Formula  Symmetry  Case  Method  Remark  Result  experimental value
PaVI₆  P3̄1m, No. 162  -  r2SCAN+U+rVV10  -  valence band effective density of states N_v at 300 K 8e+20 per cm³; ΔE to next VB (same spin) 1.01 eV; absolute energy difference between the majority- and minority-spin VBMs 1.30 eV  -
PbSiF6  R-3  -  r2SCAN  -  bulk elastic modulus 22 GPa  -
CuPt-ordered GaAs₀.₅P₀.₅  -  O at the P position (O_P), defect formation energy minimized over growth conditions  r2SCAN with HSE06 band edges  further charges may be stable  defect formation energy at mid-gap 2.30 eV  -
Sr₃Au₉In₂  Immm, No. 71  -  r2SCAN  -  mean imaginary dielectric constant ε₂ due to interband transitions at wavelengths of 800 to 2500 nm 44  -
Sr2SnBi4  P-4m2  -  r2SCAN+rVV10  -  E_f -0.54 eV atom⁻¹  -
CuZn₂AlSe₄  I4̄2m, No. 121  N at the Se position (N_Se)  r2SCAN with HSE06 band edges  further charges may be stable  emission bandwidth at 300 K for electron capture by a center of charge 0 0.26 eV  -
Ag₃I₂F  Cmcm, No. 63  -  r2SCAN with spin–orbit coupling  -  valence-band spin splitting 0.00 meV; spin-splitting coefficient α_VB 0.00 eV Å; spin-orbit-induced spin splitting in the conduction band 0.00 meV; conduction-band spin-splitting coefficient α 0.00 eV Å  -
Ni₂RuPtAl₄  R3̄m, No. 166  -  r2SCAN  -  reflectance trough wavelength 410 nm; dip reflectance 38 %  -
Mn4Co4BiSb3  P-43m  on the lattice of Mn4Rh4BiSb3  PBEsol  without LO-TO splitting  ω_max(Γ) 196 cm⁻¹  -
Tl₂WBr₆  Fm3̄m, No. 225  (111) biaxial strain, ε_∥ = -3%, ε_⊥ = 0  HSE06  doubtful: the cells may be in different spin or electronic states, so their differences needn't come from the stated change  density of states within about 0.2 eV of the Fermi energy 0.814 states/eV per atom; strain energy 4.398 meV per atom; average in-plane normal stress (+ tensile, − compressive) -1.598 GPa  -
ThIr₂Zn₂  P4/mmm, No. 123  -  r2SCAN  -  cell volume per atom 18.4 Å³/atom  -
Na₂LiInI₆  R3, No. 146  -  r2SCAN+rVV10  -  first-neighbor distance r(In–I) 2.92 Å; first-neighbor distance r(Li–I) 2.94 Å; first-neighbor distance r(Na–I) 3.12 Å  -
brannerite-type MgV2O6  C2/m  O 1s core level, reference: IrO2, in space group 136  r2SCAN  -  binding energy below the valence band edge 527.84 eV; core-level binding energy shift -2.16 eV; initial-state contribution to the core-level shift -3.29 eV; final-state contribution to the CLS 1.13 eV  -
alpha-LiSiON  -  -  r2SCAN  -  excess energy of the non-polar reference phase over the polar crystal 185 meV per atom  -
MoPd₁₂Zn₃  P4/mmm, No. 123  -  r2SCAN  -  reflectance trough wavelength 560 nm; dip reflectance 59 %  -
Ta₂NiAs  P2₁/m, No. 11  -  r2SCAN  -  modulus of elasticity in shear 101 GPa; E 264 GPa; Poisson ratio 0.30; density 13.6 g cm⁻³; K 224 GPa; universal anisotropy index A^U 0.44  -
C2H7N7O3  Fdd2  -  r2SCAN+rVV10 shifted to the HSE06 gap  -  energy at which direct absorption first reaches 1 per micrometre 5.12 eV; calculated onset–gap separation (E_onset − E_gap) 0.13 eV; energy at which direct absorption first reaches 10 per micrometre 5.62 eV; direct-transition absorption coefficient α(589 nm) 0.00 per μm; η_max of an ideal 0.5 μm thick solar cell (direct transitions only) 0.0 %  -
CaLa₄Ga₅  P4/mmm, No. 123  -  r2SCAN  -  4p orbital population per Ga atom (occupied states) 2.0; centroid of the occupied Ga 4p PDOS (E_F = 0) -1.46 eV  -
Ga₆Bi  R3̄m, No. 166  -  r2SCAN  -  magnetic moment per atom 0.00 μB per atom  -
Tl₄TeSe₂  Cmcm, No. 63  -  r2SCAN+rVV10  -  6s orbital population per Tl atom (occupied states) 1.7; centroid of the occupied Tl 6s PDOS (E_F = 0) -5.28 eV; 6p orbital population per Tl atom (occupied states) 1.2; 5s orbital population per Te atom (occupied states) 1.7; centroid of the occupied Te 5s PDOS (E_F = 0) -11.06 eV; 5p orbital population per Te atom (occupied states) 4.2  -
SrCa₃Hf₄O₁₂  Pm, No. 6  Sr vacancy defect (v_Sr), defect formation energy minimized over growth conditions  r2SCAN with HSE06 band edges  further charges may be stable  formation energy E_f of the defect with charge +4 for a Fermi level at the top of the valence band 1.65 eV; formation energy E_f of the defect with charge +3 for a Fermi level at the top of the valence band 1.24 eV; formation energy E_f of the defect with charge +2 for a Fermi level at the top of the valence band 1.87 eV; formation energy E_f of the defect with charge +1 for a Fermi level at the top of the valence band 2.96 eV; formation energy E_f of the defect with charge 0 for a Fermi level at the top of the valence band 4.25 eV; formation energy E_f of the defect with charge -1 for a Fermi level at the top of the valence band 4.73 eV  -
Sn2TeBr2  R-3m  -  HSE06  -  calculated band gap 1.56 eV  -
Ba₃Rh₄Ge₁₆  I4/mmm, No. 139  -  r2SCAN  -  σ_abs/V for a small spherical nanoparticle in water at λ = 400–700 nm 13 μm²/μm³; σ_abs/V for a small spherical nanoparticle in water at λ = 700–1350 nm 5.8 μm²/μm³  -
CrSO₄·5H₂O  P1̄, No. 2  -  HSE06  -  calculated E_g^dir 4.13 eV  -
smithsonite (ZnCO3)  R-3c  neutral O vacancy, O-rich  r2SCAN  -  formation energy 4.78 eV  -
orthorhombic LaScO3  Pnma  -  HSE06  -  calculated band gap 5.86 eV  band gap 6.0 eV (onset of optical conductivity)
Y₄Ni₃Ga₁₆  P4/mmm, No. 123  -  r2SCAN  -  E_f -0.54 eV atom⁻¹  -
YNiGa  P-62m  -  r2SCAN  -  reflectance trough wavelength 740 nm; dip reflectance 48 %  -
ZrNb₂W  P4/mmm, No. 123  -  r2SCAN  -  product of resistivity and electron mean free path along the least favourable axis 9.77 ×10⁻¹⁶ Ω m²  -
germanium-tellurium-selenium glass (30 at.% Ge, 36 at.% Te and 34 at.% Se)  -  -  r2SCAN+rVV10  a learned potential made the glass  density 4.84 g cm⁻³  -
LiTaO2  P63/mmc  -  MACE-MPA-0 (machine-learned potential)  -  E_f -2.42 eV atom⁻¹  -
Mg₂CoGa₃  Cmcm, No. 63  -  r2SCAN  -  first-neighbor distance r(Co–Ga) 2.46 Å; first-neighbor distance r(Mg–Ga) 2.85 Å  -